First-principles data

Ca2AlSbO6 (P2_1/c, monoclinic); r²SCAN; isochoric molar heat capacity at 50 K 16 J/(mol K); isochoric molar heat capacity at 100 K 65 J/(mol K); isochoric molar heat capacity at 200 K 145 J/(mol K); isochoric molar heat capacity at 298 K 187 J/(mol K); isochoric molar heat capacity at 600 K 230 J/(mol K); isochoric molar heat capacity at 1000 K 242 J/(mol K)
Mg2NiF6 (P42/mnm); r2SCAN+U; isochoric molar heat capacity at 50 K 18.9 J/(mol K); isochoric molar heat capacity at 100 K 70.2 J/(mol K); isochoric molar heat capacity at 200 K 148.5 J/(mol K); isochoric molar heat capacity at 298 K 182.7 J/(mol K); isochoric molar heat capacity at 600 K 212.4 J/(mol K); isochoric molar heat capacity at 1000 K 220.5 J/(mol K)
VS (Cmcm, orthorhombic); r²SCAN; isochoric molar heat capacity at 50 K 5.8 J/(mol K); isochoric molar heat capacity at 100 K 21.2 J/(mol K); isochoric molar heat capacity at 200 K 38.4 J/(mol K); isochoric molar heat capacity at 298 K 44.2 J/(mol K); isochoric molar heat capacity at 600 K 48.4 J/(mol K); isochoric molar heat capacity at 1000 K 49.4 J/(mol K)
Cr4SnS8 (F-43m, cubic); r²SCAN; isochoric molar heat capacity at 50 K 47 J/(mol K); isochoric molar heat capacity at 100 K 139 J/(mol K); isochoric molar heat capacity at 200 K 248 J/(mol K); isochoric molar heat capacity at 298 K 286 J/(mol K); isochoric molar heat capacity at 600 K 313 J/(mol K); isochoric molar heat capacity at 1000 K 321 J/(mol K)
BaMn2AsP (I4mm, tetragonal); r²SCAN; isochoric molar heat capacity at 50 K 40.0 J/(mol K); isochoric molar heat capacity at 100 K 79.5 J/(mol K); isochoric molar heat capacity at 200 K 109.0 J/(mol K); isochoric molar heat capacity at 298 K 117.0 J/(mol K); isochoric molar heat capacity at 600 K 122.5 J/(mol K); isochoric molar heat capacity at 1000 K 124.0 J/(mol K)
SnP2Se6 (R3, rhombohedral); r2SCAN+rVV10; isochoric molar heat capacity at 50 K 81.9 J/(mol K); isochoric molar heat capacity at 100 K 140.4 J/(mol K); isochoric molar heat capacity at 200 K 187.2 J/(mol K); isochoric molar heat capacity at 298 K 204.3 J/(mol K); isochoric molar heat capacity at 600 K 218.7 J/(mol K); isochoric molar heat capacity at 1000 K 222.3 J/(mol K)
Ga2AlN3 (Imm2, orthorhombic); r²SCAN; isochoric molar heat capacity at 50 K 7.8 J/(mol K); isochoric molar heat capacity at 100 K 31.2 J/(mol K); isochoric molar heat capacity at 200 K 71.4 J/(mol K); isochoric molar heat capacity at 298 K 99.6 J/(mol K); isochoric molar heat capacity at 600 K 133.2 J/(mol K); isochoric molar heat capacity at 1000 K 143.4 J/(mol K)
Pt(NO3)2 (P2_1/c, monoclinic); r2SCAN+rVV10; isochoric molar heat capacity at 50 K 28.8 J/(mol K); isochoric molar heat capacity at 100 K 63.0 J/(mol K); isochoric molar heat capacity at 200 K 106.2 J/(mol K); isochoric molar heat capacity at 298 K 134.1 J/(mol K); isochoric molar heat capacity at 600 K 183.6 J/(mol K); isochoric molar heat capacity at 1000 K 206.1 J/(mol K)
cubic Co2NbSn; r²SCAN; isochoric molar heat capacity at 50 K 22.0 J/(mol K); isochoric molar heat capacity at 100 K 61.2 J/(mol K); isochoric molar heat capacity at 200 K 87.2 J/(mol K); isochoric molar heat capacity at 298 K 94.0 J/(mol K); isochoric molar heat capacity at 600 K 98.4 J/(mol K); isochoric molar heat capacity at 1000 K 99.2 J/(mol K)
cubic Rb2GeF6; r²SCAN; isochoric molar heat capacity at 50 K 69.3 J/(mol K); isochoric molar heat capacity at 100 K 112.5 J/(mol K); isochoric molar heat capacity at 200 K 163.8 J/(mol K); isochoric molar heat capacity at 298 K 189.9 J/(mol K); isochoric molar heat capacity at 600 K 214.2 J/(mol K); isochoric molar heat capacity at 1000 K 220.5 J/(mol K)
Ba2RuH6 (Fm-3m, cubic); r²SCAN; isochoric molar heat capacity at 50 K 38.7 J/(mol K); isochoric molar heat capacity at 100 K 62.1 J/(mol K); isochoric molar heat capacity at 200 K 87.3 J/(mol K); isochoric molar heat capacity at 298 K 113.4 J/(mol K); isochoric molar heat capacity at 600 K 169.2 J/(mol K); isochoric molar heat capacity at 1000 K 198.9 J/(mol K)
beta-CuI (P-3m1, trigonal); r2SCAN+rVV10; isochoric molar heat capacity at 50 K 28.2 J/(mol K); isochoric molar heat capacity at 100 K 41.8 J/(mol K); isochoric molar heat capacity at 200 K 47.6 J/(mol K); isochoric molar heat capacity at 298 K 48.8 J/(mol K); isochoric molar heat capacity at 600 K 49.6 J/(mol K); isochoric molar heat capacity at 1000 K 49.8 J/(mol K) [measured: CuI (F-43m): heat capacity 54.06 J/(mol K) (powder, 298.15 K, low-temperature data of King et al.)]